We ran r²SCAN+U on BiMgCo3O8 (R-3m) (at 300 K) and found that its 50% thermal conductivity accumulation frequency is 80 1/cm and its 90% thermal conductivity accumulation frequency is 229 1/cm.

We ran r2SCAN on CaMgPt4 (F-43m) and found that its volume per atom is 18 A^3/atom.

We ran r²SCAN + SOC on Ta2PtSe7 (C2/m) (remark: The undoped crystal's own electrons and holes change the coefficient by 10 μV/K or more up to 10²⁰ per cm³ at 300 K, up to 10²¹ at 600 K and up to 10²¹ at 900 K, and the second set's often at heavier doping and lower temperature too. Those values, of which some even have their sign reversed, hang on the overlap, and on giving electrons and holes the same relaxation time. r2SCAN can close a real gap. HSE06 gives these bands no gap) and found that its intrinsic S(300 K) along the σ_max axis is -17 μV/K, its intrinsic S(600 K) along the σ_max axis is -28 μV/K, its intrinsic S(900 K) along the σ_max axis is -35 μV/K, its Seebeck coefficient α without doping (second most conductive axis, T = 300 K) is 11 μV/K, its Seebeck coefficient α without doping (second most conductive axis, T = 600 K) is 33 μV/K and its Seebeck coefficient α without doping (second most conductive axis, T = 900 K) is 55 μV/K.

When Ca2Ir2Cu (Immm) is calculated with r2SCAN, the plasma frequency ωp is 4.5 eV, the rms Fermi velocity is 0.68 ×10⁶ m/s, the logarithmic average phonon frequency ω_log is 13 meV, the coupling-weighted RMS phonon energy is 14 meV, the λ⟨ω²⟩ is 52 meV² and the phonon energy ħω where cumulative λ(ω) reaches λ/2 is 12 meV.

We ran LDA on β′-TiCu4 and found that its formation energy from the elements is -0.1 eV/atom. Experiment gives TiCu4 (Pnma) a formation enthalpy of -27.65 kJ/mol (calorimetry).

We ran r2SCAN on Sc4CS2 (Cmmm) and found that its imaginary part of the dielectric constant due to interband transitions at 0.5 eV is 23, its imaginary part of the dielectric constant due to interband transitions at 0.75 eV is 25, its imaginary part of the dielectric constant due to interband transitions at 1 eV is 16, its imaginary part of the dielectric constant due to interband transitions at 1.25 eV is 11, its imaginary part of the dielectric constant due to interband transitions at 1.5 eV is 9.1 and its imaginary part of the dielectric constant due to interband transitions at 2 eV is 7.0.

When KSc(SO4)2 (C2/m) is calculated with a photodiode's simulation (drift-diffusion, with HSE06's gap and AMSET on r²SCAN's bands), the η × f_3dB is 0.00 GHz and the quantum efficiency η at λ = 193 nm is 0.00 %.

When a neutral Cu vacancy defect in SrCuTiH6 (F-43m) (36 atoms per supercell) is calculated with BLYP, the near-Fermi-level density of states (DOS, window half-width ≈ 0.4 eV) is 0.551 states/eV per atom, the spin polarization P close to the Fermi level is 62.27 %, the total spin magnetic moment of the cell is 3.106 Bohr magnetons and the maximum spin magnetic moment on a single atom is 0.629 Bohr magnetons.